compound; space group; case; observed; functional; remark; result
tetragonal B2 Fe4 Zr1; P42/mnm, no. 136; -; -; DFT (r2SCAN); -; "shear elastic modulus 110 GPa; Young's modulus 275 GPa; negative ratio of transverse to axial strain 0.25; density 7.24 g/cm³; bulk modulus B 185 GPa; A^U 0.25"
tetragonal Mg1 Mo1 Ti2; P4/mmm, no. 123; -; -; hybrid DFT (HSE06); -; "electronic density of states near the Fermi level (within about 0.2 eV) 0.646 states/eV per atom; mean magnitude of the group velocity on the Fermi surface 2.793 10⁵ m/s; VRH shear modulus G 23.54 GPa; modulus of elasticity (Hill average) 65.50 GPa; elastic constant C11 233.3 GPa; elastic constant C12 74.40 GPa"
CoGe(110) (C2/m)/NbAs(103) (I41md) stack; -; -; -; r2SCAN+rVV10; -; "W_sep 2.65 J/m^2; d_min (film–substrate) 2.23 Å; contact potential difference Φ(film) − Φ(substrate) 0.0150 eV"
monoclinic C2H6OS; P21/c, no. 14; -; -; r2SCAN+rVV10; -; "shear elastic modulus 4.9 GPa; Young's modulus 12.7 GPa; negative ratio of transverse to axial strain 0.29; density 1.37 g/cm³; bulk modulus B 9.3 GPa; A^U 1.3"
Pb2In2Si2O9; Pna21; -; -; DFT (r2SCAN); -; "E_hull 0.0 meV/atom; cohesive energy (E_coh) 5.23 eV per atom; density 6.52 g/cm³; formation energy with SOC -2.168 eV per atom"
monoclinic Mg9 Y1 Zn3; C2/m, no. 12; -; -; DFT (r2SCAN); -; "electric field gradient Vzz at Y -2.56 ×10²¹ V/m²; EFG asymmetry parameter η at the Y site 0.31"
tetragonal Mg1 Pd1 Y2; P4/mmm, no. 123; -; -; DFT (r2SCAN); -; bulk modulus K 59 GPa
monoclinic Br1 Cl3 Ir1; Cc, no. 9; -; -; r2SCAN+rVV10; -; mean atomic volume 23.8 Å3/atom
monoclinic Au2 Pd1 Sn6; C2/m, no. 12; -; -; DFT (r2SCAN); -; "average partial charge on palladium by Bader partitioning -0.74 e; average partial charge on gold by Bader partitioning -0.86 e; average partial charge on tin by Bader partitioning 0.41 e"
triclinic C8H6I4; P-1, no. 2; pressure: 6 GPa; -; DD-r2SCANH; -; calculated band gap 3.10 eV
orthorhombic Cu5 Pd1 Si2; Immm, no. 71; -; -; DFT (r2SCAN); -; "stiffness matrix element C44 61.0 GPa; stiffness matrix element C55 52.0 GPa; stiffness matrix element C66 41.1 GPa"
monoclinic Br5 Cu1 Pb2; C2/c, no. 15; -; -; r2SCAN+rVV10; -; "shortest Cu–Br bond length 2.39 Å; shortest Pb–Br bond length 2.98 Å"
orthorhombic Al4 Ru1 Sc1; Pmma, no. 51; -; -; DFT (r2SCAN); -; "interband ε2 at 3 eV 15; interband ε2 at 5 eV 9.5"
tetragonal Ag2 Ga1 In1 Te4; I-4, no. 82; In_Ag, Wyck. 2a, frac. coords. 0 0 0, most defect-favoring growth limit; -; r2SCAN+rVV10 with HSE06 band edges; -; "formation energy in the +2 charge state with the Fermi level at the valence band maximum -0.24 eV; formation energy in the +1 charge state with the Fermi level at the valence band maximum 0.69 eV; formation energy in the 0 charge state with the Fermi level at the valence band maximum 1.38 eV; formation energy in the -1 charge state with the Fermi level at the valence band maximum 3.19 eV; formation energy in the -2 charge state with the Fermi level at the valence band maximum 4.45 eV"
rhombohedral Cd3 S1 Se3 Sn1; R3m, no. 160; -; -; DFT (r2SCAN); -; lowest zone-center optical phonon frequency (negative if imaginary) 47.59 1/cm
orthorhombic Ba1 Mg1 Mn1 S3; Cmcm, no. 63; -; -; DFT (r2SCAN); -; "RMS atomic displacement (Ba, a axis, 298 K) 0.092 Å; u_rms(Ba) along b at 298 K 0.098 Å; rms vibrational amplitude of barium in the c direction at 298 K 0.145 Å; RMS atomic displacement (Mg, a axis, 298 K) 0.116 Å; u_rms(Mg) along b at 298 K 0.135 Å; rms vibrational amplitude of magnesium in the c direction at 298 K 0.097 Å"
hollandite-type BaRu6O12; -; 600 K; -; DFT (r2SCAN); "metallic, and in good metals electrons carry most of the heat; the lattice part leaves out scattering by electrons, so may be too high"; "intragrain lattice thermal conductivity along a for a grain size of 100 nm 1.6 W/mK; intragranular κ_lat along the b axis (grain size 100 nm) 1.6 W/mK; c-axis lattice thermal conductivity of a single 100 nm grain 4.5 W/mK"
monoclinic La1 O12 Sr3 V3; Cm, no. 8; -; -; DFT (r2SCAN); -; bulk modulus B 83.6 GPa
half-Heusler ZrCoBi; -; V_Zr; -; r2SCAN with HSE06 band edges; further charges may be stable; 300 K emission peak width (FWHM) for capture of a CBM electron by the 0 charge state 0.21 eV
CaPd4Ag8; I4/mmm; -; -; DFT (r2SCAN); -; "interband ε2 at 0.5 eV 70; interband ε2 at 0.75 eV 50; interband ε2 at 1 eV 29; interband ε2 at 1.25 eV 16; interband ε2 at 1.5 eV 11; interband ε2 at 2 eV 11"
orthorhombic Cs2 O3 Sn1; Cmcm, no. 63; -; -; hybrid DFT (HSE06); -; calculated band gap 4.22 eV
tetragonal Al2 Au1 Ca1 Zn1; I4mm, no. 107; -; -; DFT (r2SCAN); -; "ε′(633 nm) -5.7; imaginary part of the dielectric constant at a wavelength of 633 nm 18"
monoclinic Hf1 N2 Se1 Th1; P21/m, no. 11; -; -; DFT (r2SCAN); -; "effective hole mass parallel to b 0.49 m_0; hole mass mh at 4 degrees from [101] 1.1 m_0; [10−1] hole mass 1.4 m_0"
(10-11) hexagonal Al13 La16 surface; P-62m, no. 189; La2Al (out of La3Al2) termination above Al and, on the other side, LaAl (out of La3Al2) termination above Al; -; DFT (r2SCAN); -; "mean surface excess energy per unit area 1.03 J/m^2; isotropic part of the mean tensile surface stress 0.9 N/m"
tetragonal Au5 Cu2 Ga1; I4/mmm, no. 139; -; -; DFT (r2SCAN); -; bulk modulus K 148 GPa
tetragonal H1 K1 Na2 O2; I4mm, no. 107; V_O, 2a site at (0, 0, 0.36); -; hybrid DFT (HSE06); further charges may be stable; "(+2/+1) double donor level above the valence band 1.68 eV; (+2/+1) double donor level below the conduction band 2.16 eV; (+1/0) donor level above the valence band 2.36 eV; donor ionization energy (+1/0) 1.49 eV"
trigonal Ga1 In2 La3; P-3m1, no. 164; -; -; DFT (r2SCAN); -; lowest zone-center optical phonon frequency (negative if imaginary) 59.34 1/cm
monoclinic Al4 Ba6 O15 Sc2; P2/c, no. 13; V_Ba, at (x, y, z) = (0.03, 0.25, 0.59), Wyckoff 4g; -; r2SCAN with HSE06 band edges; further charges may be stable; "acceptor ionization energy (0/-1) 1.10 eV; (0/-1) acceptor level below the conduction band 4.27 eV; (-1/-2) double acceptor level above the valence band 1.29 eV; (-1/-2) double acceptor level below the conduction band 4.08 eV"
cubic S4 Ta1 Tl3; I-43m, no. 217; -; band gap = 2.7 eV (optical absorption edge); optB88-vdW; -; calculated band gap 2.49 eV
single-layer ZrS3 in contact with Pd(100); -; -; -; r2SCAN+rVV10; the sheet didn't stay whole; "Wad (unrelaxed) 2.334 J/m^2; interlayer distance 1.948 Å; work function Φ of the contact 5.172 eV; change in vacuum level upon adsorption of the 2D material -0.014 eV"
Cm ScAl3N4(010) [wurtzite (11-20)] on F-43m GaAs(110); -; -; -; r2SCAN+rVV10 with HSE06 band edges; -; "barrier height for holes going from the film to the substrate -2.18 eV; barrier height for electrons going from the substrate to the film 1.55 eV"
cubic Co1 Mn1; Pm-3m, no. 221; ε_biax = +1.2% in the (110) plane; -; MEAM (force field); -; lowest zone-center optical phonon frequency (negative if imaginary) 211.8 1/cm